First-principles data

When half-Heusler BiPdNd is calculated with GGA-PBE (remark: not the ground state), the density is 9.361 g/cm³, the mean distance to the nearest neighbour is 2.981 Å, the lattice constant a is 6.883 Å and the mean distance from the Nd site to its 4 nearest neighbours is 2.981 Å. When it is measured, a = 6.726 Å (300 K, powder X-ray diffraction).
We ran r2SCAN+rVV10 on IrPS [Pca2₁] and found that its computed band gap is 1.89 eV.
When Al₂TiB₆ [R-3m] is calculated with PET-OMAD-S (machine-learned potential), the transverse speed of sound in a polycrystal is 6.577 km/s and the elastic Debye temperature is 1063 K.
When a sheet of GeBi2Te4 [R3m] (1 layer) is calculated with rVV10 (remark: doubtful), the surface ionization energy is 5.43 eV.
We ran HSE06+D3 on Si₅H₃Cl [P3] and found that its computed least direct gap is 2.38 eV and its density is 1.99 g/cm³.
When AlCo₂B₂ [Cmmm] is calculated with GGA-PBEsol, the density is 6.30 g/cm³ and the states at Fermi level is 0.62 per eV per atom.
When Hf₂CO [R3m] is calculated with SevenNet-0 (machine-learned potential) (remark: doubtful: it relaxed to a cell whose proportions differ from the given one's by over 8%), the formation energy is -1.51 eV/atom.
We ran GGA-PBE on Mg5Pd3Bi [P63/mcm] and found that its density is 6.18 g/cm³, its energy above competing phases is 143 meV/atom, its cohesive energy is 2.76 eV/atom and its states at Fermi level is 0.36 per eV per atom.
When delta-Al₃Pd₂ [P-3m1] is calculated with DFT-LDA, the volume is 15.4 Å³/atom.
We ran r²SCAN on Al₃Rh₄Mg [Im-3m] and found that its density is 7.95 g/cm³, its energy above competing phases is -7 meV/atom and its states at Fermi level is 0.18 per eV per atom.
We ran GGA-PBEsol on AlB2-type ZrB2 [P6/mmm] (-0.8% uniaxial strain along [11-20]) and found that its volume is 10.0 Å³/atom. Experimentally, unstrained ZrB2 (P6/mmm) has a volume of 10.18 Å³/atom (diffraction).
We ran r²SCAN on CsRhBr3 [Pm-3m] and found that its shear modulus is 23 GPa and its Young's modulus is 57 GPa.
When TaKSiO₅ [Cm] is calculated with HSE, the computed band gap is 4.61 eV.
When Ag₂F₅ [C2/m] is calculated with r2SCANh, the computed least direct gap is 1.67 eV and the density is 4.48 g/cm³.
When CsBr [Pm-3m] (constrained to the CsCl lattice) is calculated with PBE+D3(BJ), the static dielectric constant is 6.2. In experiments on unstrained CsBr (Pm-3m), the static permittivity is 6.7.
We ran r²SCAN on HfCr₃MgN₅ [Cm] and found that its net magnetic moment is 0.30 μB/atom.
When TiBCl [P-3m1] is calculated with r2SCAN+rVV10, the density is 3.87 g/cm³, the energy above competing phases is 30 meV/atom, the cohesive energy is 5.67 eV/atom and the states at Fermi level is 0.24 per eV per atom.
We ran PBE+D3 on wurtzite AlN [P63mc] (+1.5% uniaxial strain along [11-20], other dimensions held) and found that its energy relative to the unstrained cell is 2.748 meV/atom and its uniaxial stress, positive in tension is 5.540 GPa.
When wurtzite ZnO [P63mc] (+0.75% biaxial strain in the (0001) plane) is calculated with DFT-LDA, the hole mass (harmonic mean over directions) is 0.500 m_e, the energy relative to the unstrained cell is 0.844 meV/atom and the mean in-plane stress, positive in tension is 1.611 GPa. In the lab, unstrained ZnO (P63mc) shows a hole mass of 0.59 m_e (overall value).
We ran r²SCAN on EuSiF₆ [R-3m] (remark: the magnetic order is undecided) and found that its largest atomic moment is 6.87 μB, its magnetisation is 0.87 T and its lead of parallel spins over the best other order is 0.0 meV per magnetic atom.
When Al₄Os₃Ge₂ [P4/mmm] is calculated with r²SCAN, the volume is 14.8 Å³/atom.
When Hg₃SrGe [P4/nmm] is calculated with r²SCAN, the volume is 25.7 Å³/atom.
We ran HSE06@PBE on BC2N [Pmm2] (-1.5% biaxial strain in the (100) plane) and found that its computed smallest direct gap is 3.162 eV.
When HfLiCsSe₃ [Cmcm] is calculated with r²SCAN, the volume is 27.3 Å³/atom.
When Ni₈Cs₉O₁₇ [C2/m] is calculated with r²SCAN (remark: the magnetic order is undecided), the largest atomic moment is 0.92 μB, the magnetisation is 0.02 T and the lead of parallel spins over the best other order is -1 meV per magnetic atom.
We ran r2SCAN+rVV10 on BiTlSCl₂ [Pnma] and found that its computed band gap is 2.22 eV.
We ran r2SCAN+D3(BJ) on LiBGeSe₄ [I-4] and found that its hole mass (harmonic mean over directions) is 0.619 m_e.
When Cu₃NiIr₂Co₂ [P2] (superlattice with a 1 + 1 repeat) is calculated with r²SCAN, the net magnetic moment is 0.71 μB/atom.
When BiSbO₃ [R-3] is calculated with r²SCAN, the density is 7.82 g/cm³, the energy above competing phases is 134 meV/atom and the cohesive energy is 3.91 eV/atom.
We ran r²SCAN on the (110) Rh₂TiSc surface [Fm-3m] and found that its work function is 4.11 eV.
We ran GGA-PBEsol on OsSe2 [Pnnm] (remark: without LO-TO splitting) and found that its highest zone-center phonon frequency is 309 cm-1.
We ran GGA-PBEsol on AlRu₂Ta [P4/mmm] and found that its lowest optical phonon at the zone centre (negative if imaginary) is 138.3 cm⁻¹, its resistivity from phonons at 300 K (in the basal plane) is 8.152 μΩ cm, its resistivity from phonons at 300 K (along c) is 25.58 μΩ cm, its electron-phonon coupling constant λ is 0.189 and its electrons' mean free path at 300 K is 34.20 nm.